crystal, space group, case, theory, remark, result
K₂RbH₃, "P-3m1, #164", -, r2SCAN, -, Rb 4p orbital occupancy per atom 6.0; centre of gravity of the occupied Rb 4p states with respect to the top of the valence band -10.44 eV; K 3p orbital occupancy per atom 6.0; centre of gravity of the occupied K 3p states with respect to the top of the valence band -12.97 eV; H 1s orbital occupancy per atom 1.6; centre of gravity of the occupied H 1s states with respect to the top of the valence band -0.38 eV
VRhGa, P63/mmc, -, r2SCAN, -, V_zz(V) -1.96 ×10²¹ V/m²; EFG asymmetry parameter η at the V site 0.00; V NQCC (absolute value) 2.47 MHz; highest zero-field quadrupole resonance frequency of the V nuclei 0.528 MHz; V_zz(Rh) 3.76 ×10²¹ V/m²; EFG asymmetry parameter η at the Rh site 0.00
InMnCdCl₅, "C2/c, #15", -, r2SCAN+U+rVV10, -, E(VB) − E(VB−1) in the spin channel of the valence-band maximum 0.00 eV
ZnV₃O₁₃P₃, "P2₁, #4", -, r2SCAN+U, -, DOS effective mass m_d* of the conduction band 5.9 mₑ; effective density of states for electrons at T = 300 K 3.6e+20 cm^-3; splitting between the lowest CB and the next like-spin CB 0.32 eV; energy separation to the opposite-spin conduction band minimum 1.22 eV; m_h* 14 mₑ; hole DOS mass m_dh 7.6 mₑ
CaMn2F6, P42/mnm, at 300 K, r2SCAN+U, -, κ_lat (a axis) 4.1 W/m·K; LTC along the b-axis 4.1 W/m·K; κ_lat (c axis) 5.4 W/m·K
AgInTeS, Cc, holes, r2SCAN+SOC, "The undoped crystal's own electrons and holes change the coefficient by 10 μV/K or more up to 10¹⁹ per cm³ at 900 K, and the second set's often at heavier doping and lower temperature too. Those values, of which some even have their sign reversed, hang on the gap, and on giving electrons and holes the same relaxation time. r2SCAN usually makes a gap too narrow. HSE06 gives these bands a gap of 1.09 eV", "Seebeck coefficient (1e+18 cm⁻³ doping, 900 K) -18 μV/K; Seebeck coefficient (1e+19 cm⁻³ doping, 900 K) 462 μV/K; Seebeck coefficient (1e+20 cm⁻³ doping, 900 K) 299 μV/K; Seebeck coefficient (1e+21 cm⁻³ doping, 900 K) 142 μV/K"
BaCo3Cu2, P6/mmm, -, r2SCAN, -, DOS near E_F (about ±0.2 eV) 0.573 states/eV per atom; spin polarisation near the Fermi level -52.89 %; Voigt–Reuss–Hill shear modulus 30.44 GPa; Hill Young's modulus E_H 81.95 GPa; second-order elastic constant C11 127.3 GPa; second-order elastic constant C12 85.43 GPa
ZnCaSrSbAs, "Cmc2₁, #36", -, r2SCAN+rVV10, -, modulus of elasticity in shear 33.5 GPa; modulus of elasticity in tension 81.6 GPa; Poisson coefficient 0.22; density 4.83 g cm⁻³; bulk modulus −V(∂P/∂V) 47.4 GPa; A^U 0.20
Co7Ge, Cmmm, -, r2SCAN, -, net magnetic moment μ 1.51 Bohr magnetons per atom
Mg4HgS5, I-4, -, "a hybrid's calculation of manganese's light (HSE06 ΔSCF on r2SCAN+U's structure, scaled to measurement)", -, Mn²⁺ emission energy 2.176 eV
TeSe, "P1, #1", at a temperature of 300 K, r2SCAN+rVV10, -, cubic force at classical thermal amplitudes (% of harmonic) 20; four-phonon share of heat-carrying phonon scattering in per cent 7; percentage contribution of tunneling to thermal conductivity 4
Au₉AgCu₂, "P4/mmm, #123", -, r2SCAN, -, real part of the dielectric function at 633 nm -9.8; absorptive part ε_2 of the complex permittivity for 633 nm light 4.0
ordered Hf₀.₅Ti₀.₅Sb₀.₅As₀.₅, "P6₃mc, #186", -, r2SCAN, -, perceptual lightness L* 74; a* coordinate in CIELAB color space 0.00; CIELAB yellow-blue coordinate b* -1; CIELAB chroma C* 1
Ni2AuGa, P4/mmm, -, r2SCAN, -, Ni 3d partial density of states at the Fermi level per eV per Ni atom 0.49; Au 5d partial density of states at the Fermi level per eV per Au atom 0.085; Ga 4s partial density of states at the Fermi level per eV per Ga atom 0.071; Ga 4p partial density of states at the Fermi level per eV per Ga atom 0.097
orthorhombic TiLa₂O₅, -, "Mg substituting for La, 4c site at fractional coordinates (0.1, 0.25, 0.22), growth optimized for forming this defect", r2SCAN with HSE06 band edges, further charges may be stable, "formation energy (charge +2, Fermi level at VBM) 1.43 eV; formation energy (charge +1, Fermi level at VBM) 2.29 eV; formation energy (charge 0, Fermi level at VBM) 2.98 eV; formation energy (charge -1, Fermi level at VBM) 4.15 eV"
NbScY₂O₇, "Cmcm, #63", -, PBEsol, -, atomic volume 12.4 Å³/atom